Crystal & Space group & Case & Functional & Result & observed \\
\hline
KTl5Cl6 & C2/m & - & r²SCAN+rVV10 & E$_{hull}$ 32 meV atom⁻¹; atomization energy per atom 3.08 eV per atom; ρ$_{calc}$ 5.53 g/cm3; spin-orbit-corrected formation energy per atom -1.288 eV per atom & - \\
triclinic MgTi$_{2}$O$_{4}$ & P1, No. 1 & - & r²SCAN+U & stiffness matrix element C$_{45}$ 0.4 GPa; stiffness matrix element C$_{46}$ -0.1 GPa; stiffness matrix element C$_{56}$ -3.3 GPa & - \\
trigonal BaCa$_{2}$As$_{2}$ & P$\bar{3}$m1, No. 164 & electron carriers & r²SCAN with spin–orbit coupling & peak τ-scaled power factor σS²/τ at 300 K 11 ×10¹⁰ W/(m K² s); peak τ-scaled power factor σS²/τ at 600 K 29 ×10¹⁰ W/(m K² s); peak τ-scaled power factor σS²/τ at 900 K 47 ×10¹⁰ W/(m K² s) & - \\
(10$\bar{1}$1)-oriented rhombohedral Hf$_{2}$GaN surface & R$\bar{3}$m, No. 166 & top layer half a plane of N, then Hf & DFT (r2SCAN) & outward relaxation of surface N atoms relative to the slab center -0.18 Å & - \\
tetragonal MoCrNi$_{14}$ & P4/mmm, No. 123 & - & DFT (r2SCAN) & μ$_{0M}$ 0.19 T; degree of spin polarisation at the Fermi energy -83 % & - \\
Fr2LiIr(CN)6 & Fm-3m & - & DFT (r2SCAN) & calculated band gap 5.7 eV & - \\
beta-Nb$_{2}$C & P$\bar{3}$1m, No. 162 & - & DFT (r2SCAN) & plasma frequency ω$_{p}$ 3.1 eV; rms Fermi velocity 0.39 ×10⁶ m/s; total DOS at the Fermi level (both spins) 0.35 per eV per atom; total e–ph coupling constant 0.33; transport electron-phonon coupling constant 0.33; phonon energy at 50% of the integrated transport EPC strength λ$_{tr}$ 23 meV & - \\
tetragonal TbPO$_{4}$ & - & - & optB88-vdW & cell volume per atom 12 Å³/atom & volume = 12.13 Å³/atom (diffraction) \\